Calculated properties

compound, symmetry, case, theory, result, measured
RbSrCl3, Pnma, -, r²SCAN+rVV10, specific heat capacity at constant volume cV (T = 298 K) 0.432 J/g·K, -
K2Ca2SbP, P4mm, -, HSE06, computed minimum direct band gap 2.24 eV; computed band gap including spin-orbit coupling 2.08 eV; computed minimum direct band gap with spin-orbit coupling 2.08 eV, -
Mg7SCl12, R-3, -, r²SCAN shifted to the HSE06 gap, optical absorption edge at 1 μm⁻¹ (direct transitions only) 6.27 eV; computed onset–gap separation (E_onset − E_gap) 0.14 eV; optical absorption edge at 10 μm⁻¹ (direct transitions only) 6.82 eV; direct contribution to the absorption coefficient at 589 nm 0.00 per μm; η_max of an ideal 0.5 μm thick solar cell (direct transitions only) 0.0 %, -
Bi0.25Y0.75F3, Pnma, randomly substituted solid solution, r²SCAN, ΔE_mix 4.9 meV/atom; solid-solution interaction parameter W 0.105 eV per shared site; ρ 5.92 g cm⁻³; excess volume relative to Vegard's law 0.0 %, -
MgPt, P4/mmm, -, PBEsol, softest optical mode frequency at q = 0 (negative if unstable) 240.7 cm-1, -
BaCa2Bi2O7, I4/mmm, -, r²SCAN, n(O 2p) per atom summed over filled states 5.1; normalized first moment of the occupied O 2p projected density of states about EF -3.05 eV, -
MnP-type RuAs, -, -, r²SCAN+rVV10, largest site-resolved magnetic moment 0.32 Bohr magnetons; Js 0.00 T; Fermi-level spin polarization magnitude 0.00 %; FM stabilisation energy against the most favourable competing order -13.1 meV per magnetic atom, -
rocksalt KH, -, -, "MACE-MPA-0 (a learned potential that was trained on PBE), at its own relaxed structure and not DFT's", atomic volume 22.6 A^3/atom, volume = 23.15 Å³/atom (diffraction)